DFT results

In experiments on unstrained AlAs (F-43m), the volume is 22.67 Å³/atom (diffraction). Within PET-MAD-S 1.6 (machine-learned potential), wurtzite aluminium arsenide in P6₃mc (+2% uniaxial deformation along [0001]) is found to have a volume of 23.2 Å³ per atom.
In₃GaN₄ in R3̄m (at p = 7.5 GPa) was studied in PET-OMat-S+D3(BJ) (machine-learned potential), where its volume equals 11.5 Å³ per atom.